Computed values

r2SCAN gives RhScAs (Pnma) a field gradient Vzz (Sc) of -1.88 ×10²¹ V/m², a field gradient's asymmetry (Sc) of 0.61, a quadrupole coupling size (Sc) of 9.98 MHz, a highest NQR line (Sc) of 2.06 MHz, a field gradient Vzz (Rh) of 4.31 ×10²¹ V/m² and a field gradient's asymmetry (Rh) of 0.61.
r²SCAN+SOC predicts that electrons in Cu2ZrTeS2 (C2/m) (remark: The undoped crystal's own electrons and holes change the coefficient by 10 μV/K or more up to 10¹⁸ per cm³ at 300 K, up to 10¹⁹ at 600 K and up to 10²⁰ at 900 K, and the second set's often at heavier doping and lower temperature too. Those values, of which some even have their sign reversed, hang on the gap, and on giving electrons and holes the same relaxation time. r2SCAN usually makes a gap too narrow. HSE06 gives these bands a gap of 0.65 eV) has a Seebeck coefficient at 900 K (doping 1e+18 per cm³) of 111 μV/K, a Seebeck coefficient at 900 K (doping 1e+19 per cm³) of 56 μV/K, a Seebeck coefficient at 900 K (doping 1e+20 per cm³) of -187 μV/K and a Seebeck coefficient at 900 K (doping 1e+21 per cm³) of -72 μV/K.
r2SCAN predicts that AlGa₃PdNi₃ (R3) has a reflectance (450 nm) of 50 %, a reflectance (550 nm) of 54 %, a reflectance (633 nm) of 52 % and a reflectance (650 nm) of 52 %.
HSE06 predicts that Tl₃Ag₂NaS₆ (C2/m) has a formation energy of -0.26 eV per atom.
HSE06+SOC gives electrons as charge carriers in monoclinic silicon diphosphate a Seebeck coefficient at 300 K (doping 1e+18 per cm³) of -411 μV/K, a Seebeck coefficient at 300 K (doping 1e+19 per cm³) of -220 μV/K and a Seebeck coefficient at 300 K (doping 1e+20 per cm³) of -74 μV/K.
In the lab, TiO2 (P42/mnm) shows a highest zone-centre phonon of 826 cm⁻¹ (rutile, Raman). PBEsol gives rutile (titanium(IV) oxide) (remark: without LO-TO splitting) a highest zone-center phonon frequency of 795 cm⁻¹.
r²SCAN with HSE06 band edges gives Al on Si's site in CaMg3SiN4 (I41/a) (remark: further charges may be stable) a zero phonon line (electron capture at charge 0) of 2.90 eV, a relaxation energy (electron capture at charge 0) of 0.63 eV, a mean phonon energy (electron capture at charge 0) of 64 meV, a lower bound on the Huang Rhys factor (electron capture at charge 0) of 9.8, a classical barrier to nonradiative capture (electron capture at charge 0) of 2.04 eV and an emission peak if radiative (electron capture at charge 0) of 2.27 eV.
r2SCAN predicts that the (111) facet of Zn₂₀Fe₂Zr (Fd-3m) (half a layer of Zn termination above 3 Zn) has a mean surface energy of 1.36 J/m² and a mean tensile surface stress averaged over directions of 1.2 N/m.
Experimentally, MnAl2O4 (Fd-3m) has a shear modulus of 88.7 GPa (single crystal, Brillouin scattering), a C11 of 271.3 GPa (single crystal, Brillouin scattering) and a C12 of 164.8 GPa (single crystal, Brillouin scattering). HSE06 predicts that MnAl2O4 spinel (Fd-3m) has an isotropic shear modulus of 85.7 GPa, an isotropic Young's modulus of 225 GPa, an isotropic Poisson's ratio of 0.313, an elastic constant C11 of 275 GPa, an elastic constant C12 of 164 GPa and an elastic constant C13 of 164 GPa.
r2SCAN predicts that Pt4SnSb3 (Pmm2) has a field gradient Vzz (Sn) of 7.37 ×10²¹ V/m² and a field gradient's asymmetry (Sn) of 0.07.
r²SCAN with HSE06 band edges predicts that N on O's site in MgTa2O6 (Pbcn) (site 8d at 0.24 0.37 0.42, in the growth that favours it most) has a formation energy with Fermi level in mid gap of 1.64 eV.
PET-MAD-S 1.6 (machine-learned potential) predicts that SrCu2Sn2 (C2/m) has a formation energy of -0.38 eV per atom.
MACE-MPA-0 (machine-learned potential) gives CoRu₇ (Fm-3m) a lowest optical phonon at the zone centre (negative if imaginary) of 80.47 cm⁻¹.
r²SCAN+U predicts that PtMnCa₂O₆ (C2/m) has a quadrupole coupling size (Mn) of 8.86 MHz and a highest NQR line (Mn) of 2.61 MHz.
r2SCAN predicts that SnGa₂Pt₉ (P4/mmm) has a colour CIELAB (L*) of 84, a colour CIELAB (a*) of -1, a colour CIELAB (b*) of 1 and a colour CIELAB (C*) of 2.
r2SCAN gives AlCuOSe (P4/nmm) an absorption of a small sphere in water (400 to 700 nm) of 14 μm²/μm³ and an absorption of a small sphere in water (700 to 1350 nm) of 3.8 μm²/μm³.
r2SCAN gives Zr4BN3 (Pm-3m) a spread of the superconducting gap over the Fermi surface in r2SCAN, with any correction for spin-orbit coupling of 62 %, a London penetration depth without defects in r2SCAN, with any correction for spin-orbit coupling of 47 nm, a coherence length without defects in r2SCAN, with any correction for spin-orbit coupling of 111 nm, a product of λ and the phonons' mean square energy in r2SCAN, with any correction for spin-orbit coupling of 1065 meV² and a logarithmic mean energy of the phonons that couple in r2SCAN, with any correction for spin-orbit coupling of 31.1 meV.
r2SCAN gives RuFeLa₂As₂O₂ (P-4m2) a quadrupole coupling size (As) of 11.4 MHz and a highest NQR line (As) of 5.75 MHz.
r2SCAN gives Au₂Sc₆CO (Fm-3m) a reflectance (450 nm) of 43 %, a reflectance (550 nm) of 43 %, a reflectance (633 nm) of 45 % and a reflectance (650 nm) of 44 %.
r2SCAN gives Sc migration by the vacancy mechanism in Ga2O3 (C2/m) (β-phase, on Ga's site, paired with a vacancy of Ga, charge -3) (remark: r2SCAN's barrier changed by -0.47 eV from the smaller supercell to the larger, so it may not be converged in the cell's size) a migration barrier (along [0 1 0]) of 1.84 eV, a top of the highest hop in which the guest moves of 1.84 eV, a upper bound on the migration barrier (within the (0 0 1) plane) of 2.89 eV and a upper bound on the migration barrier (in all three dimensions) of 3.17 eV.
r2SCAN gives CuAgSr₂F₈ (P-1) a volume of 15.1 Å³ per atom.
HSE06 gives GaK₆BAs₄ (C2) a volume of 35.0 Å³ per atom.
PBEsol gives PbGa₂BaO₆ (R-3) a lowest optical phonon at the zone centre (negative if imaginary) of 70.34 cm⁻¹, a mean electronic relative permittivity of 3.906, a long-wavelength refractive index (mean over directions) of 1.976 and a birefringence (extraordinary less ordinary index) of -0.216.
HSE06 gives the V_O–Al_Si complex in disilicon dinitride oxide (Cmc2₁) a net spin moment (charge +1) of 0 μB and a net spin moment (charge -1) of 0 μB.
r²SCAN+U gives Fe3Cm(BO3)4 (R32) an electrons per atom (filled shells, Fe 3d) of 5.6, a band centre from the valence band top (filled shells, Fe 3d) of -5.88 eV, an electrons per atom (filled shells, Cm 6d) of 1.1, a band centre from the valence band top (filled shells, Cm 6d) of -3.51 eV, an electrons per atom (filled shells, Cm 5f) of 7.1 and a band centre from the valence band top (filled shells, Cm 5f) of -0.86 eV.
r2SCAN predicts that MoCo8 (I4/mmm) has a field gradient Vzz (Mo) of -4.28 ×10²¹ V/m², a field gradient's asymmetry (Mo) of 0.00, a quadrupole coupling size (Mo) of 2.28 MHz and a highest NQR line (Mo) of 0.684 MHz.
r2SCAN predicts that Ru₄WSc₃ (R-3m) has a states at Fermi level with spin-orbit coupling of 0.28 per eV per atom and a cohesive energy with spin-orbit coupling of 6.04 eV/atom.
PBEsol gives Sn₂Si₄C₅Ge (Pmm2) a bulk modulus of 146 GPa.
PBEsol gives HfZrPt2Ga4 (Amm2) (at 12 GPa) a lowest optical phonon at the zone centre (negative if imaginary) of 86.15 cm⁻¹.
r2SCAN predicts that AgInAt4 (I-4) (+1.6% biaxial strain in the (001) plane, other dimensions held) has a mean distance to the nearest neighbour of 2.866 Å, a shortest distance from In to its first shell of neighbours of 2.852 Å and a longest distance from In to its first shell of neighbours of 2.852 Å.
r2SCAN gives In3Al2AsSb4 (R3m) (-2% biaxial strain in the (10-10) plane) a lowest optical phonon at the zone centre (negative if imaginary) of 26.75 cm⁻¹.
r²SCAN+rVV10 predicts that ZnBiCsTe₃ (Cmcm) has a highest phonon frequency of 188 cm-1, a highest longitudinal phonon frequency at gamma of 188 cm-1, a mean phonon frequency of 87 cm-1, a Debye temperature of the mean phonon frequency of 168 K, a widest phonon gap of 9 cm-1 and a zero point energy of 16.3 meV/atom.